At the rev-vdW-DF2 level, Lu substituting for Ca in CaHfSiO5 in C2/c (25% Lu) (remark: doubtful) shows a net spin magnetic moment per cell of 0.000 μB and a maximum atom-resolved spin moment of 0.000 μB.
According to r²SCAN+SOC, NdSe₂Tl in R3̄m, no. 166 has a S_undoped(900 K) of 290 μV K⁻¹.
According to TPSS, VW2 in I4/mmm has a N(E) within ~0.2 eV of EF of 0.449 states/eV per atom and an average vF of 6.855 10⁵ m/s.
According to r2SCAN, Au₇Sn₅ in P1̄, no. 2 has an average Bader volume per Au atom of 22.9 Å3 and an average Bader volume per Sn atom of 21.1 Å3.
At the HSE06 level, a (110) slab of AuCuNi₂ in P4mm, no. 99 (3.8 Å slab) (remark: doubtful: it includes the strain energy of another functional's geometry) shows an E_surf of 1.05 J m⁻².
According to r2SCAN, a (110) slab of C15 Laves phase BaPt₂ (outermost layer BaPt, subsurface Pt) has a work function φ of 2.11 eV.
At the HSE06 level, O₂₄P₆Ta₃Ti in P1, no. 1 shows an optical dielectric constant of 2.94, an optical refractive index of 1.71, an optical anisotropy Δn of 0.028, a sub-bandgap reflectance of 0.069 and an αe of 45.4 Å³ per formula unit.
According to r2SCAN, a (415̄0) slab of rhombohedral barium carbodiimide (outermost layer N, subsurface BaC (out of BaCN), a half layer of N, Ba, C, N (out of BaCN), BaC and N) has an outward displacement of the outermost N atoms relative to the slab centre of -0.19 Å.
At the HSE06 level, AuCa₂Pd in Fm3̄m, no. 225 (+0.5% (110) biaxial strain) (remark: without LO-TO splitting) shows a highest phonon wavenumber at q = 0 (without LO–TO splitting) of 209 cm⁻¹.
At the r²SCAN with HSE06 band edges level, Mg replacing Cu (MgCu) in BrCuO₂Sr₂ in R3̄m, no. 166 shows an unpaired-spin count for q = +1 of 0.00, an unpaired-spin count for q = 0 of 1 and an unpaired-spin count for q = -1 of 0.00.
At the HSE06 level, C₂GeMo₄Si in P6̄m2, no. 187 shows a softest optical mode frequency at q = 0 (negative if unstable) of 78.57 cm⁻¹.
At the r²SCAN+rVV10 level, Sb₁₁Sn in P3m1, no. 156 shows an average Bader volume per Sn atom of 27.2 Å3 and an average Bader volume per Sb atom of 30.7 Å3.
According to HSE06, Al3Ga2PAs4 in Imm2 has a first-shell P bond distance (max.) of 2.402 Å.
According to r²SCAN+rVV10, Ba₂Br₂CdO₂ in C2/m, no. 12 has a formation enthalpy of -2.34 eV per atom.
According to r²SCAN+D4, AsSe₂Te in C2/c, no. 15 has a mean atomic volume of 32.1 A^3/atom.
At the SCAN level, ThCr2Si2-type As₂BaPd₂ in I4/mmm, no. 139 shows a mean atomic volume of 22.1 A^3/atom.
According to r2SCAN, MgScS2 in R-3m has a Vzz(Mg) of 0.01 ×10²¹ V/m², a Vzz(Sc) of -0.39 ×10²¹ V/m², a Sc-site field-gradient asymmetry parameter of 0.00, an unsigned quadrupole coupling constant (QCC) of Sc of 2.08 MHz, a max. NQR freq. (Sc) of 0.446 MHz and a Vzz(S) of 0.55 ×10²¹ V/m².
According to r²SCAN+U, F₆FeFrNi in Imma, no. 74 has an effective mass of electrons of 11.00 m_0.
According to HSE06, Cs2BaCu2H6 in C2/m has a theoretical VBM–CBM gap of 2.39 eV.
According to r2SCAN, CCuFeSc₂ in P4/mmm, no. 123 has an unscreened intraband plasma energy of 3.00 eV, a lowest unscreened intraband plasma energy over electric-field directions of 2.87 eV, a ħω of the lowest plasmon of 8.53 eV, a solar absorptance of an opaque sample of 50 %, a luminous transmittance of a 10 nm thick film of 32 % and a spectral width of the indefinite-permittivity range of 0.00 eV.
At the r²SCAN+U level, FePdSbO6 in P-31c shows a Sb 5p orbital occupancy per atom of 1.0, a band center ε_5p − E_VBM of occupied Sb states of -5.17 eV, an O 2p orbital occupancy per atom of 5.0 and a band center ε_2p − E_VBM of occupied O states of -3.13 eV.
At the r²SCAN+rVV10 level, Tl3SmSc2Te6 in C2/m shows an effective mass of holes at 4° to the ab-plane normal of 0.14 m_0, a mh* along b of 0.27 m_0 and a valence-band hole effective mass at an angle of 4° to a of 0.28 m_0.
At the SevenNet-l3i5 (machine-learned potential) level, Al₃V₂ in C2/m, no. 12 (remark: doubtful: it relaxed to a cell whose proportions differ from the given one's by over 8%) shows a mean atomic volume of 14.3 A^3/atom.
According to r²SCAN with HSE06 band edges, Mg on Nd's site in LiTlNd2Mo4O16 in C2/c (remark: further charges may be stable; 4f levels left out) has an E(0/-) - E_VBM of 1.01 eV and an E_CBM - E(0/-) of 2.80 eV.
At the r2SCAN level, AgCs₃O₈Te₂ in P3̄m1, no. 164 shows an energy above hull (E_hull) of 53 meV/atom, an energy of cohesion of 3.57 eV per atom, a ρ_calc of 5.05 g/cc and a formation enthalpy with spin-orbit coupling of -1.259 eV per atom.
At the r2SCAN level, a random alloy of In0.117Al0.883N in P63mc shows a mean atomic volume of 10.9 A^3/atom.
According to HSE06, holes in Hf7ZrO16 in P-1 has a 900 K Seebeck coefficient when doped to 1e+18 carriers per cubic centimeter of 771 μV K⁻¹, a 900 K Seebeck coefficient when doped to 1e+19 carriers per cubic centimeter of 573 μV K⁻¹, a 900 K Seebeck coefficient when doped to 1e+20 carriers per cubic centimeter of 375 μV K⁻¹ and a 900 K Seebeck coefficient when doped to 1e+21 carriers per cubic centimeter of 177 μV K⁻¹.
According to r2SCAN, ordered Sc₀.₄Ga₀.₆N in Imm2, no. 44 has an effective mass of electrons of 0.82 m_0.
At the PBE0 level, rhombohedral tetraboron carbide shows a bulk modulus of 240 GPa. As measured, it has a bulk modulus of 233.3 GPa (rhombohedral boron carbide, ceramic, 300 K, resonant ultrasound spectroscopy).
At the r2SCAN level, ordered V₂W₀.₅Mo₂.₅ in P4/mmm, no. 123 shows a density of states at the Fermi energy of 0.55 per eV per atom.
At the r²SCAN+U+rVV10 and HSE06 level, C₂H₁₄Mn₂N₂O₁₀P₂ in P1, no. 1 shows a static εr of 7.1.
According to r2SCAN, CsF₆NaNp in P3̄1c, no. 163 has a splitting between the top valence band and the next same-spin band of 0.00 eV.